DFT results

We ran CHGNet 0.3.0 (machine-learned potential) on AlAs (under uniaxial strain of +3% in the [110] direction) and found that its volume per atom is 23.6 Å³ per atom. As measured, unstrained AlAs (F-43m) has a volume of 22.67 Å³/atom (diffraction).
When PdSe6Br2 in P-1, no. 2 is calculated with r2SCAN+rVV10, the modulus of rigidity (Hill average) is 10.17 GPa, the E_VRH is 26.27 GPa and the ν_H is 0.292.
We ran r2SCAN on Ba4Cr2NbS9 in P321, no. 150 and found that its valence band effective density of states N_v at room temperature is 6.2e+19 per cm³, its energy offset ΔE to the next same-spin valence band is 0.00 eV and its absolute VBM↑–VBM↓ separation is 0.08 eV.
We ran RPBE on NbMoB in Cmcm, no. 63 (remark: +2.87 eV and +1.42 eV on other faces) and found that its RPBE adsorption energy difference E_ads(C) − E_ads(O) is 2.968 eV.
We ran r2SCAN+SOC on a (010) slab of Ag2AlTe3 in Cc, no. 9 (13.3 Å slab) (remark: doubtful: it includes the strain energy of another functional's geometry) and found that its surface energy is 0.36 J/m2.
We ran r2SCAN+SOC on electrons in HfP2 in Pnma (remark: The undoped crystal's own electrons and holes change the coefficient by 10 μV/K or more up to 10²¹ per cm³ at 300 K, up to 10²¹ at 600 K and up to 10²¹ at 900 K, and the second set's often at heavier doping and lower temperature too. Those values hang on the overlap, and on giving electrons and holes the same relaxation time. r2SCAN can close a real gap. HSE06 gives these bands no gap) and found that its thermoelectric power at room temperature and a carrier density of 1e+18 cm⁻³ is 0 μV K⁻¹, its thermoelectric power at room temperature and a carrier density of 1e+19 cm⁻³ is 0 μV K⁻¹, its thermoelectric power at room temperature and a carrier density of 1e+20 cm⁻³ is 0 μV K⁻¹ and its thermoelectric power at room temperature and a carrier density of 1e+21 cm⁻³ is -8 μV K⁻¹.
We ran r2SCAN+SOC on Sc2Au2Zn3 in C2/m and found that its near-Fermi-level density of states (DOS, window half-width ≈ 0.4 eV) is 0.483 states/eV per atom.
We ran r2SCAN on a (021) slab of ScWB4 in Cmmm, no. 65 and found that its surface energy is 2.65 J/m2.